Computed values

Compound, Space group, Functional, Cell volume per atom [Å^3/atom], measured
TlAgTe, #11, r2SCAN+rVV10, 27.6, TlAgTe (Pnma): volume 27.44 Å³/atom (diffraction)
Li₃ZnScS₄, #6, DFT-PBEsol, 17.8, -
Mn₂Be₃B, #194, DFT-r2SCAN, 8.3, -
Rb₂GeOS₂, #12, r2SCAN+rVV10, 27.2, -
CuFeBr₄, #112, r2SCAN+rVV10, 27.6, -
LuU2O6, Immm, DFT-r2SCAN, 12.7, -
RbPdH, #63, DFT-r2SCAN, 24.3, -
LaCrSe2Cl, Cmcm, DFT-r2SCAN, 24.0, -